Computed values

KB5O7(OH)2 (P2_1/c, no. 14); r2SCAN meta-GGA; bulk modulus 37 GPa
monoclinic ZrO2, C-for-O substitution neighboring a Ti-for-Zr substitution; PBE0 (remark: the host may rearrange around C_O–Ti_Zr(+6); C_O–Ti_Zr(+6) may not be converged); transition level above valence band (+6/+4) 2.68 eV
YSc2Si4 (Immm, no. 71); r2SCAN meta-GGA; bulk modulus 104 GPa
LiBe2AlS4 (Pna2_1, no. 33); evGW0 from r²SCAN; least direct gap by evGW0 5.91 eV
Li2Cr(PO4)2 (Cc, no. 9); r²SCAN+U shifted to the HSE06 gap; theoretical onset above band gap 0.04 eV; onset of direct absorption at 10 per μm 2.51 eV; direct absorption at 589 nm 6.3 per μm; efficiency of an ideal solar cell 0.5 μm thick by direct absorption 24.2 %
NiRhP (P4/nmm, no. 129); r²SCAN+SOC (remark: The undoped crystal's own electrons and holes change the coefficient by 10 μV/K or more up to 10²¹ per cm³ at 300 K, up to 10²¹ at 600 K and up to 10²¹ at 900 K, and the second set's often at heavier doping and lower temperature too. Those values, of which some even have their sign reversed, hang on the overlap, and on giving electrons and holes the same relaxation time. r2SCAN can close a real gap); undoped Seebeck coefficient (300 K) -6 μV/K; undoped Seebeck coefficient (600 K) -11 μV/K; undoped Seebeck coefficient (900 K) -16 μV/K
CaP (P-62m, no. 189), O-for-P substitution, Wyckoff site 4h, x = 1/3, y = 2/3, z = 0.2; HSE06 hybrid DFT (remark: further charges may be stable); transition level above valence band (+1/-1) 0.13 eV; transition level below conduction band (+1/-1) 0.87 eV
WO3 (P-421m); r2SCAN meta-GGA; formation energy -2.31 eV/atom; vs observed: WO3 (P21/c): formation enthalpy = -842.9 kJ/mol
Sc3IrO (Pm-3m, no. 221); r2SCAN meta-GGA; mean Bader basin volume (Sc) 10.8 Å³; mean Bader basin volume (Ir) 35.7 Å³; mean Bader basin volume (O) 10.9 Å³
VWB4 (Pmma, no. 51); SG4; volume 8.2 Å³/atom
ZnGa2S4 (P-42m, no. 111); G0W0 with spin-orbit coupling; theoretical band gap 3.63 eV
MnFeGa12 (Amm2, no. 38), neutral Ga vacancy (next to 1 Fe, 9 Ga and 1 Mn), 28-atom cell, μ_i = μ_i(pure element); OFR2 (remark: doubtful: it includes the strain energy of another functional's geometry); formation energy -0.40 eV